{"formula": "YGa", "sg": "Cmcm, no. 63", "observed": "formation enthalpy -0.74 eV/atom (powder, high-temperature direct synthesis calorimetry)", "xc": "revPBE+D3", "energy of formation [eV/atom]": -0.71}
{"formula": "NdSiS₃", "sg": "P2₁/c, no. 14", "xc": "r2SCAN+rVV10", "energy of formation [eV/atom]": -1.59}
{"formula": "Ca₂LaY", "sg": "P4mm, no. 99", "xc": "WC", "energy of formation [eV/atom]": 0.04}
{"formula": "Ag₂SnSe₂Te", "sg": "Cmc2₁, no. 36", "xc": "r²SCAN", "energy of formation [eV/atom]": -0.24}
{"formula": "CrNiIr", "sg": "Imm2, no. 44", "xc": "r²SCAN", "energy of formation [eV/atom]": -0.09}
{"formula": "Li₂YInBr₆", "sg": "R3, no. 146", "xc": "r2SCAN+rVV10", "energy of formation [eV/atom]": -1.66}
{"formula": "BaLaAuSi₃", "sg": "Fmmm, no. 69", "xc": "r²SCAN", "energy of formation [eV/atom]": -0.75}
{"formula": "Y₄AsSb₂Se", "sg": "Imma, no. 74", "case": "Imma ordering, 46% unlike pairs", "xc": "r²SCAN", "energy of formation [eV/atom]": -1.69}
{"formula": "NiSc₂O₅", "sg": "P1̄, no. 2", "xc": "r2SCAN+U", "energy of formation [eV/atom]": -2.69}
{"formula": "LaHfRh₂", "sg": "P4/mmm, no. 123", "xc": "LDA", "energy of formation [eV/atom]": -0.74}
{"formula": "K2CaTiS4", "sg": "P2/m", "xc": "HSE", "energy of formation [eV/atom]": -1.61}
{"formula": "CoSb2O6", "sg": "P42/mnm", "xc": "r2SCAN+U", "energy of formation [eV/atom]": -1.64}
{"formula": "Mg₂AsI₆F", "sg": "P1̄, no. 2", "xc": "HSE", "energy of formation [eV/atom]": -1.11}
{"formula": "NiAgIn₂", "sg": "P2₁/m, no. 11", "xc": "LDA", "remark": "doubtful: it includes the strain energy of another functional's geometry", "energy of formation [eV/atom]": -0.03}
{"formula": "CsInO", "sg": "Fmmm", "xc": "r²SCAN", "energy of formation [eV/atom]": -1.22}
{"formula": "EuIrGe₃", "sg": "I4mm, no. 107", "xc": "GGA-PBEsol", "energy of formation [eV/atom]": -0.66}
{"formula": "Co₅Ir₃", "sg": "Cmmm, no. 65", "xc": "r²SCAN", "energy of formation [eV/atom]": 0.06}
{"formula": "C14H13NO5", "sg": "P-1", "xc": "r2SCAN+rVV10", "energy of formation [eV/atom]": -0.20}
{"formula": "V₂Au", "sg": "I4/mmm, no. 139", "xc": "PET-OMat-S (machine-learned potential)", "energy of formation [eV/atom]": 0.01}
{"formula": "WCu₃", "sg": "P4/mmm, no. 123", "xc": "BEEF-vdW", "energy of formation [eV/atom]": 0.21}
{"formula": "Tl2PbHgCl6", "sg": "R3", "xc": "r2SCAN+rVV10", "energy of formation [eV/atom]": -1.14}
{"formula": "MnBeZn₂S₄", "sg": "I4̄2m, no. 121", "xc": "optB86b-vdW", "remark": "doubtful: it includes the strain energy of another functional's geometry", "energy of formation [eV/atom]": -0.89}
{"formula": "GaAl4N5", "sg": "I-4", "xc": "GGA-PBEsol", "energy of formation [eV/atom]": -1.28}
{"formula": "CuAlSSe", "sg": "I2₁2₁2₁, no. 24", "xc": "r2SCAN+D3(BJ)-ATM+SOC", "remark": "doubtful: it includes the strain energy of another functional's geometry", "energy of formation [eV/atom]": -0.87}